Calculated properties

## Ba2LaSb2 (P-3m1)
r2SCAN+rVV10 results
density: 4.51 g/cm³
energy above competing phases: 162 meV/atom
cohesive energy: 4.01 eV/atom

## CsSi4(SeH)3Se7 (P-1)
r2SCAN+rVV10 results
energy of formation: -0.49 eV per atom

## LaCuTeS (P21/c)
r2SCAN+rVV10 results
density: 6.44 g/cm³
energy above competing phases: -27 meV/atom
cohesive energy: 5.00 eV/atom

## Cs4PtCN2 (C2/m)
r²SCAN results
density: 4.57 g/cm³
energy above competing phases: 16 meV/atom
cohesive energy: 3.58 eV/atom

## SrZn2Sb2 (P-3m1), fixed CaZn2Sb2 cell
revTPSS results
remark: doubtful
density of states within about 0.2 eV of the Fermi level: 0.042 states/eV per atom

## Li5SrMgN3 (R3m)
r²SCAN results
density: 2.90 g/cm³
energy above competing phases: 44 meV/atom
cohesive energy: 3.14 eV/atom

## KCo2S2 (I4/mmm), double counting: fixed, kelvin: 600
PBEsol+DMFT at 600 K with a fixed double counting, paramagnetic results
paramagnet's gap by DMFT: 0.0 eV
mass enhancement by DMFT: 3.1
electronic heat capacity coefficient γ by DMFT, per formula unit: 76.7 mJ/(mol K²)
paramagnet's largest lasting local moment along one axis by DMFT: 1.4 μB
largest instantaneous local moment along one axis by DMFT: 1.85 μB

## molybdenum(III) chloride (P63/mcm)
r2SCANh results
net moment: 0.00 μB per atom

## CaZnO2 (I41/amd)
SevenNet-0 (machine-learned potential) results
bulk modulus: 119 GPa

## BaAu2GeSe4 (I222)
GGA-PBE results
calculated least direct gap: 0.68 eV

## LiCaAl2Si2 (P63/mmc)
GGA-PBEsol results
logarithmic mean energy of the phonons that couple: 17.9 meV
London penetration depth without defects: 87 nm
coherence length without defects: 2763 nm
product of λ and the phonons' mean square energy: 212 meV²

## MoWC (Pmn21)
GGA-PBEsol results
volume: 12.2 Å³ per atom

## NaLiS (P4/nmm)
vdW-DF3-opt2 results
volume: 17.2 Å³ per atom

## LiGeAsTe3 (P3m1)
r2SCAN+rVV10 results
remark: without LO-TO splitting
top optical phonon: 242 cm⁻¹

## CaNiO3 (R-3)
r²SCAN results
density: 4.37 g/cm³
cohesive energy: 4.87 eV/atom

## La4Ac (Cmcm)
r2SCAN+rVV10 results
volume: 37.8 Å³ per atom

## K2NiP2 (Cmcm)
r²SCAN results
bulk modulus: 27 GPa

## NaCa3N (P63/mmc)
r2SCAN+rVV10 results
density: 1.75 g/cm³
energy above competing phases: 46 meV/atom
cohesive energy: 3.03 eV/atom
states at Fermi level: 0.47 per eV per atom

## AgMoO2F4 (P2/m)
r2SCAN+U results
largest atomic moment: 0.35 μB
magnetisation: 0.00 T
lead of parallel spins over the best other order: -26 meV per magnetic atom

## 1T-stannic selenide (P-3m1), 2D sheet, 3-layer slab
DFT-LDA results
surface electron affinity: 5.51 eV
experiment: SnSe2 (P-3m1): surface electron affinity = 5.18 eV (n-type)

## SrPtGe (P213)
r²SCAN results
density: 8.11 g/cm³
energy above competing phases: -95 meV/atom
cohesive energy: 4.78 eV/atom
states at Fermi level: 0.18 per eV per atom

## GeSbI (P3m1)
r2SCAN+D4 results
volume: 34.7 Å³ per atom

## RbCuO (Cmcm)
rev-vdW-DF2 results
volume: 23.6 Å³ per atom
experiment: RbCuO (I4/m): volume = 22.12 Å³/atom (diffraction)

## RbBi2F7 (C2)
HSE results
calculated band gap: 6.69 eV